## FeB-type YPt (Pnma)
r²SCAN results
heat capacity at constant pressure at 300 K: 50.2 J/(mol K)
specific heat at 300 K: 0.177 J/(g K)
electrons part of heat capacity: 0.8 J/(mol K)

## V2B3 (Cmcm)
r²SCAN results
heat capacity at constant pressure at 300 K: 80.0 J/(mol K)
specific heat at 300 K: 0.596 J/(g K)
electrons part of heat capacity: 1.5 J/(mol K)
experiment: heat capacity 83 J/(mol K) (298 K)

## L12 FePd3 (Pm-3m)
r²SCAN results
heat capacity at constant pressure at 300 K: 100.0 J/(mol K)
specific heat at 300 K: 0.266 J/(g K)
electrons part of heat capacity: 1.6 J/(mol K)

## MoRu3 (P-6m2)
r²SCAN results
heat capacity at constant pressure at 300 K: 98.0 J/(mol K)
specific heat at 300 K: 0.246 J/(g K)
electrons part of heat capacity: 2.8 J/(mol K)

## Co20Al3B6 (Fm-3m)
r²SCAN results
heat capacity at constant pressure at 300 K: 644 J/(mol K)
specific heat at 300 K: 0.486 J/(g K)
electrons part of heat capacity: 17 J/(mol K)

## titanium monoarsenide (TiAs) (P63/mmc)
r²SCAN results
heat capacity at constant pressure at 300 K: 47.2 J/(mol K)
specific heat at 300 K: 0.384 J/(g K)
electrons part of heat capacity: 0.6 J/(mol K)

## titanium(III) nitride (TiN)
r²SCAN results
heat capacity at constant pressure at 300 K: 37.8 J/(mol K)
specific heat at 300 K: 0.611 J/(g K)
electrons part of heat capacity: 0.6 J/(mol K)
experiment: heat capacity 37.1 J/(mol K) (B1, 298.15 K)

## FeSi-type chromium monosilicide (CrSi)
r²SCAN results
heat capacity at constant pressure at 300 K: 44.0 J/(mol K)
specific heat at 300 K: 0.549 J/(g K)
electrons part of heat capacity: 0.6 J/(mol K)
experiment: heat capacity 44.88 J/(mol K) (298.15 K)

## cubic Laves phase LaIr2
r²SCAN results
heat capacity at constant pressure at 300 K: 75.6 J/(mol K)
specific heat at 300 K: 0.144 J/(g K)
electrons part of heat capacity: 1.2 J/(mol K)

## Ni3Si (Pm-3m)
r²SCAN results
heat capacity at constant pressure at 300 K: 92.8 J/(mol K)
specific heat at 300 K: 0.454 J/(g K)
electrons part of heat capacity: 1.2 J/(mol K)

## hcp hafnium metal (Hf) (P63/mmc)
r²SCAN results
heat capacity at constant pressure at 300 K: 25.0 J/(mol K)
specific heat at 300 K: 0.140 J/(g K)
electrons part of heat capacity: 0.5 J/(mol K)
experiment: heat capacity 25.7 J/(mol K) (hcp, 298 K, commercially pure, 0.2-3% Zr)

## CrB-type VB (Cmcm)
r²SCAN results
heat capacity at constant pressure at 300 K: 33.6 J/(mol K)
specific heat at 300 K: 0.544 J/(g K)
electrons part of heat capacity: 0.4 J/(mol K)
experiment: heat capacity 36.02 J/(mol K) (298 K)

## Nb3Al2C (P4132)
r²SCAN results
heat capacity at constant pressure at 300 K: 128.4 J/(mol K)
specific heat at 300 K: 0.372 J/(g K)
electrons part of heat capacity: 1.2 J/(mol K)

## LaCoAl4 (Pmma)
r²SCAN results
heat capacity at constant pressure at 300 K: 136.8 J/(mol K)
specific heat at 300 K: 0.448 J/(g K)
electrons part of heat capacity: 1.2 J/(mol K)

## α-molybdenum monoboride (MoB)
r²SCAN results
heat capacity at constant pressure at 300 K: 37.6 J/(mol K)
specific heat at 300 K: 0.353 J/(g K)
electrons part of heat capacity: 0.4 J/(mol K)
experiment: heat capacity 39.4 J/(mol K) (polycrystal, 298.16 K, drop calorimetry)

## Ti6C2N (P42/mnm)
r²SCAN results
heat capacity at constant pressure at 300 K: 178.2 J/(mol K)
specific heat at 300 K: 0.548 J/(g K)
electrons part of heat capacity: 3.6 J/(mol K)